Simulation summary

## AlAu₃O₆ (C2/m)
DD-r2SCANH results
calculated Eg (direct): 2.666 eV

## AsSn₂Te₃Y₆ (C2/m)
r2SCAN+rVV10 results
absorptive part ε2 of the interband dielectric function averaged from 800 to 2500 nm: 7.5

## AgCo₂F₈Mg (Amm2)
r2SCAN+U results
pressure derivative of the band gap: 7.7 meV/GPa
calculated hydrostatic deformation potential of the gap (dE_g/dlnV): -0.82 eV
calculated rate of change of the minimum vertical gap with the natural logarithm of volume: -0.97 eV
normalized volume derivative of the magnetic moment, (V/M)(dM/dV): 0.03
bulk modulus B: 107 GPa

## Ho₄OsTe (P2₁/m)
HSE06 results
remark: 4f levels left out
calculated band gap Eg: 0.00 eV

## AsSbZn (P3m1)
PBEsol results
calculated band gap Eg: 0.00 eV

## BiTi₂Zr (Cmcm)
r2SCAN+rVV10 results
magnetic moment per atom: 0.00 μB per atom

## O₇Si₂Tl₆ (P3̄)
HSE06 results
calculated band gap Eg: 2.16 eV

## Ca₃IrO₆ (P2₁/c), at a temperature of 300 K
r2SCAN results
frequency at which the normalised accumulated lattice thermal conductivity reaches 50%: 58 cm⁻¹
frequency at which the normalised accumulated lattice thermal conductivity reaches 90%: 189 cm⁻¹

## Ba₆OS₂Se₃ (C2/m)
r2SCAN+rVV10 results
average QTAIM atomic volume of Ba: 27.9 Å³
average QTAIM atomic volume of O: 23.3 Å³
average QTAIM atomic volume of Se: 41.3 Å³
average QTAIM atomic volume of S: 36.1 Å³

## GaRhZn (C2/m)
r2SCAN results
imaginary part of the interband dielectric function at 3 eV: 12
imaginary part of the interband dielectric function at 5 eV: 10

## CoK₅O₂Te (P4/mmm)
r2SCAN+rVV10 results
convex hull distance ΔE_hull: 0.0 meV per atom
E_coh per atom: 3.24 eV per atom
density ρ: 2.71 g/cc
SOC-corrected formation energy: -1.259 eV per atom

## Al₂NiY (Pnma)
r2SCAN results
resistivity–mean free path product along the worst axis: 43.7 ×10⁻¹⁶ Ω m²

## Ge₂IrRuY (I4̄m2)
HSE06 results
calculated band gap Eg: 0.00 eV

## olivine lithium manganese phosphate
r2SCAN+U results
atomic volume: 10.8 Å³ per atom
experiment: volume = 10.81 Å³/atom (diffraction)

## layered perovskite strontium pyroniobate (Cmc2₁), uniaxially strained by -1.6% along [001]
PBEsol results
calculated band gap Eg: 2.58 eV
experiment: unstrained Sr2Nb2O7 (layered perovskite, Cmc21): band gap = 3.9 eV

## AlCdCl₄ (P1̄)
HSE06 results
calculated band gap Eg: 3.85 eV

## LaScInN3 (P2/m), on the lattice of YScInN3
HSE06 results
mean NN distance: 2.285 Å
mean distance between the lanthanum site and the 6 closest atoms: 2.394 Å

## GeO₃Y (P2₁/m), spin polarization neglected
r2SCAN results
density ρ: 4.85 g/cc
E_coh per atom: 6.07 eV per atom

## BiO₉SmW₂ (Pnma)
r2SCAN results
shortest W–O distance: 1.77 Å
shortest Bi–O distance: 2.22 Å
shortest Sm–O distance: 2.31 Å

## ordered Mg₀.₅Zn₀.₅Se₀.₅S₀.₅ (P3m1), hole-type charge carriers
r2SCAN + spin-orbit coupling results
highest power factor normalised by the relaxation time at 300 K with a Seebeck coefficient of magnitude no less than 100 microvolts per K: 5.7 ×10¹⁰ W/(m K² s)

## MnCoRuGa (F-43m)
r2SCAN results
imaginary part of the interband dielectric function at 3 eV: 26
imaginary part of the interband dielectric function at 5 eV: 7.9

## ordered Hg₀.₅Zn₀.₅Se (Pmn2₁)
r2SCAN + spin-orbit coupling results
remark: The undoped crystal's own electrons and holes change the coefficient by 10 μV/K or more up to 10¹⁹ per cm³ at 600 K and up to 10¹⁹ at 900 K, and the second set's often at heavier doping and lower temperature too. Those values, of which some even have their sign reversed, hang on the gap, and on giving electrons and holes the same relaxation time. r2SCAN usually makes a gap too narrow
Sa (undoped, 600 K): -124 μV K⁻¹
Sa (undoped, 900 K): -80 μV K⁻¹
undoped thermopower at 900 K with ∇T along b: -212 μV K⁻¹

## ordered AlP₀.₆₂₅Sb₀.₃₇₅ (Pm), +2.25% biaxial strain parallel to (010), zero out-of-plane strain
PBEsol+D3 results
calculated band gap Eg: 0.33 eV

## NSc₂TiZn (P4/mmm)
r2SCAN results
E_f: -1.03 eV per atom

## C₇H₃Li₂NO₄ (C2/c)
r2SCAN+rVV10 results
EFG tensor eigenvalue Vzz for N: -8.91 ×10²¹ V/m²
N-site field-gradient asymmetry parameter: 0.26
N quadrupolar coupling constant CQ (absolute value): 4.41 MHz
highest ν_NQR(N): 3.59 MHz

## CeFeSi₂ (P1̄)
r2SCAN results
plasma energy ħω_p: 0.94 eV
r.m.s. Fermi speed: 1.01 ×10⁵ m/s
product of resistivity and mean free path: 61.3 ×10⁻¹⁶ Ω m²
smallest principal plasma frequency: 0.84 eV
largest principal plasma frequency: 1.03 eV
ρλ along the most favorable axis: 51.9 ×10⁻¹⁶ Ω m²

## Zn2In3AlO8 (R-3m)
LDA results
remark: doubtful
mh* (harmonic average over directions): 1.647 mₑ

## antiperovskite Lu3AlC (Pm-3m)
PBEsol results
atomic volume: 20.5 Å³ per atom

## TaCu (P4/nmm), (001) surface, 15.1 Å film
PET-MAD-S 1.6 (machine-learned potential) results
E_surf: 3.30 J/m^2

## Cl₈Mn₂SbTl (C2/m)
HSE06 results
calculated band gap Eg: 3.21 eV

## GaPr₂ (Pnma)
rev-vdW-DF2 results
remark: 4f moments left out
magnetic moment per atom: 0.00 μB per atom

## Ga₃NbV₄ (P4/mmm)
r2SCAN results
largest atomic magnetic moment: 2.02 μB
magnetic polarization J: 0.00 T
spin polarization ratio at the Fermi energy (absolute value): 0.00 %
energy change from FM to the most stable non-FM ordering: -224 meV per magnetic atom